DFT results

* CuP2 in P21/c: r2SCAN ε_∞ (r2SCAN) 14.52 [experiment: CuP2 (monoclinic, P21/c): electronic permittivity = 10.5 (film, 300 K, spectroscopic ellipsometry)]
* GaSbO4 in I41md: r2SCAN ε_∞ (r2SCAN) 4.04
* ZnCN2 in I-42d: r2SCAN ε_∞ (r2SCAN) 3.51
* RbH in Pm-3m: r2SCAN ε_∞ (r2SCAN) 3.05
* Ga4SeS5 in Pmm2: r2SCAN ε_∞ (r2SCAN) 5.81
* Rb2HfOF4 in P4/mmm: r2SCAN ε_∞ (r2SCAN) 2.20
* NaBiO2 in C2/c: r2SCAN ε_∞ (r2SCAN) 4.92
* Sr2OTe in P4/nmm: r2SCAN ε_∞ (r2SCAN) 4.77
* SrCaSi in Pnma: r2SCAN ε_∞ (r2SCAN) 12.17
* Na2MgTiS4 in I-4: r2SCAN ε_∞ (r2SCAN) 4.01
* AlB2N3 in P-62m: r2SCAN ε_∞ (r2SCAN) 3.60
* Rb2MgCl4 in I4/mmm: r2SCAN ε_∞ (r2SCAN) 2.51
* ordered Sn0.5Ge0.5I2 in P21: r2SCAN ε_∞ (r2SCAN) 8.42
* CsRbZrF6 in F-43m: r2SCAN ε_∞ (r2SCAN) 1.91
* NaPbBiCl6 in P-6: r2SCAN ε_∞ (r2SCAN) 4.73
* Sr5Mg6Hg4P10 in C2/m: r2SCAN ε_∞ (r2SCAN) 9.09
* CaI2 in P-3m1: r2SCAN ε_∞ (r2SCAN) 3.57
* KLaSn2O6 in Pmn21: r2SCAN ε_∞ (r2SCAN) 4.25
* K3AgO2 in R-3c: r2SCAN ε_∞ (r2SCAN) 3.15
* antiperovskite Sr3SbN in Pm-3m: r2SCAN ε_∞ (r2SCAN) 8.21
* K3NBr6 in C2/m: r2SCAN ε_∞ (r2SCAN) 3.38
* BiPoCl in P3m1: r2SCAN ε_∞ (r2SCAN) 10.08
* CdGa2Se4 in R-3m: r2SCAN ε_∞ (r2SCAN) 7.19 [experiment: CdGa2Se4 (I-4): electronic permittivity = 6.2 (along c)]
* RbNaNb2O6 in R3m: r2SCAN ε_∞ (r2SCAN) 4.86
* KCu2GaS3 in Ama2: r2SCAN ε_∞ (r2SCAN) 7.04
* Mg3P2 in P-3m1: r2SCAN ε_∞ (r2SCAN) 7.85
* Ca2(CN2)I2 in C2/m: r2SCAN ε_∞ (r2SCAN) 3.44
* KYSiS4 in P21: r2SCAN ε_∞ (r2SCAN) 4.30
* Lu2Mo3O12 in C2/c: r2SCAN ε_∞ (r2SCAN) 4.26